Simulation summary

Within LDA, AlGaNAs (space group P2221, #17) is found to have a ΔE_f of -0.5 eV per atom.
Within r²SCAN+rVV10, sodium hexafluoroplumbate (Na2PbF6) (space group P-31m, #162) is found to have an electron effective mass of 0.89 m_e.
Within a learned potential, at 300 K with vibrations, on a structure that the potential relaxed and DFT didn't, NASICON-type rubidium zirconium phosphate is found to have a vibrationally corrected equilibrium volume at 300 K (machine learning interatomic potential) of 14.67 Å³/atom.
Within PBE+D3(BJ), a 2D sheet of alpha-tin monoxide (4-layer stack) is found to have an energy of cleavage of 0.6 J/m^2.
Within PBEsol, YAlN2 (space group P3m1) is found to have a lowest optical phonon frequency at Γ (imaginary shown as negative) of 169.9 1/cm, an orientationally averaged electronic relative permittivity ε_r,∞ of 6.224, a polarization-averaged long-wavelength refractive index of 2.495 and an optical anisotropy Δn (n_e − n_o) of -0.138.
A sheet of PtAsF (space group P3m1) (1 layer) was studied in rev-vdW-DF2 (remark: doubtful), where its energy of cleavage equals 0.6 J/m^2.
AcTiO3 (space group Pm-3m) (double counting: following, kelvin: 600) was studied in PBEsol+DMFT at 600 K, paramagnetic, where its computed paramagnetic-phase band gap from dynamical mean-field theory equals 0.0 eV, its DMFT mass enhancement 1/Z equals 1.7, its γ_DMFT per f.u. equals 8.0 mJ/(mol K²), its maximum persistent local moment μ_loc (one Cartesian component, paramagnetic DMFT) equals 0.3 μB and its maximum root-mean-square z component of the instantaneous local moment in DMFT equals 1.35 μB.
When Sn2K2O3 (rhombohedral, R-3m) is measured, the density is 3.98 g/cm³. Within HSE06, Sn2K2O3 (space group I213, #199) is found to have a computed min. direct gap of 1.95 eV, a calculated density of 4.05 g/cc and an E_hull (compound itself excluded from the hull) of -50 meV/atom.
Within HSE06, BiAlB2O6 (space group C2, #5) is found to have a net magnetization of 0.0 μ_B/atom.
SiTeS (space group I212121, #24) was studied in B3LYP, where its ΔE_f equals -0.4 eV per atom.
Within GLLB-SC, CdPdF6 (space group R-3) (on the lattice of CdSnF6) is found to have a computed band gap of 3.2 eV.
Experiment gives OsSi (P213) a volume of 13.22 Å³/atom (diffraction). Within PBEsol, FeSi-type OsSi (space group P213) is found to have an average volume per atom of 13 Å³/atom.
nitrate radical (NO3) (space group Cmme, #67) was studied in r²SCAN+D4, where its calculated density equals 1.71 g/cc and its E_hull (compound itself excluded from the hull) equals 182 meV/atom.
MgLaBN (space group P4/nmm, #129) was studied in r2SCAN, where its c33 equals 252.8 GPa, its c44 equals 56.31 GPa and its VRH Poisson's ratio equals 0.250.
Measurements on NbN (Fm-3m) find a plasma energy of 8.89 eV (film, Drude-Lorentz fit to a published dielectric function) and a plasma energy of 9.15 eV (film, Drude-Lorentz fit to a published dielectric function). delta′-niobium nitride (space group P63/mmc, #194) was studied in PBEsol, where its c13 equals 179.7 GPa, its c33 equals 667.9 GPa, its c44 equals 212.1 GPa, its Drude plasma energy ħω_p averaged over directions equals 3.479 eV, its ab-plane unscreened plasma frequency equals 3.246 eV and its unscreened plasma frequency along c equals 3.902 eV.
Mg2HgAs2 (space group P3m1) was studied in HSE06, where its computed min. direct gap equals 0.43 eV.
ZnGa2GeO6 (space group R3) was studied in HSE06, where its computed band gap equals 4.3 eV.
Ho4Ra3O9 (space group R32, #155) was studied in r2SCAN, where its calculated density equals 8.91 g/cc and its E_hull (compound itself excluded from the hull) equals -29 meV/atom.
LiMnO5P (space group P-1, #2) was studied in r²SCAN+U, where its ΔE_f equals -2.3 eV per atom.
Within PBE, Al2NiTa (space group I4/mmm, #139) is found to have a density of states within about 0.2 eV of the Fermi energy of 0.821 states/eV per atom and an average electron speed at the Fermi level of 2.664 10⁵ m/s.
Within r²SCAN+rVV10, Cu3Cl4 (space group I-42m, #121) (remark: the magnetic order is undecided) is found to have a highest magnetic moment on any atom of 0.25 μB, a μ_0M of 0.08 T, an absolute value of the spin polarization at E_F of 81 % and a ferromagnetic stabilization energy relative to the lowest competing magnetic order of 4 meV per magnetic atom.
Within r²SCAN+rVV10, Nb12Re5S2 (space group I4/mmm) is found to have a computed band gap of 0.0 eV.
AgPoI (space group P4/nmm, #129) was studied in r²SCAN+rVV10, from the optical spectrum, where its plasma frequency of the conduction electrons equals 5.56 eV.
β-tin (space group I41/amd, #141) (at p = 8 GPa) was studied in PBEsol, where its ρ_0λ within the basal plane equals 7.493 10⁻¹⁶ Ω m² and its c-axis resistivity–mean free path product equals 8.433 10⁻¹⁶ Ω m².
C14 Al2Ca (space group P63/mmc, #194) was studied in r2SCAN, where its α_sol (flat surface) equals 32 %, its −ε′/ε″ (250 nm) equals 0.95, its spectral reflectance at 250 nm equals 59 % and its ΔR between polarizations at 250 nm equals 6 points.
Experimentally, unstrained TiN (Fm-3m) has a volume of 9.51 Å³/atom (diffraction). Within PBE, titanium nitride (TiN) (uniaxial strain ε = -3.6% along [110]) is found to have an average volume per atom of 9 Å³/atom.
When CuAlO2 (R-3m) is measured, the hole mass is 0.6 m_e (delafossite 3R, single crystal, in the basal plane, 300 K, ARPES). delafossite cuprous aluminate (space group R-3m, #166) was studied in r²SCAN, averaged at 300 K, where its average effective mass of holes equals 2.39 m_e.
When Si2N2O (Cmc21) is measured, the volume is 11.82 Å³/atom (diffraction). Within PBE, sinoite (disilicon dinitride oxide) is found to have an average volume per atom of 12 Å³/atom.
Within r²SCAN, for one domain at 0 K, Bi2ScAlO6 (space group R3) is found to have an absolute value of the piezoelectric charge constant d_33 along the c axis of 19.5 pC/N.
Within PBEsol, AlGa3As4 (space group R3m, #160) is found to have a B_0 of 70 GPa.
Within r2SCAN, MnLuSi (space group Pnma, #62) is found to have a ΔE_f of -0.7 eV per atom.
Within GLLB-SC, Cd4S3Se (space group P-43m, #215) (uniaxial strain ε = +1% along [110]) is found to have a harmonic mean of the directional hole effective masses of 0.341 m_e.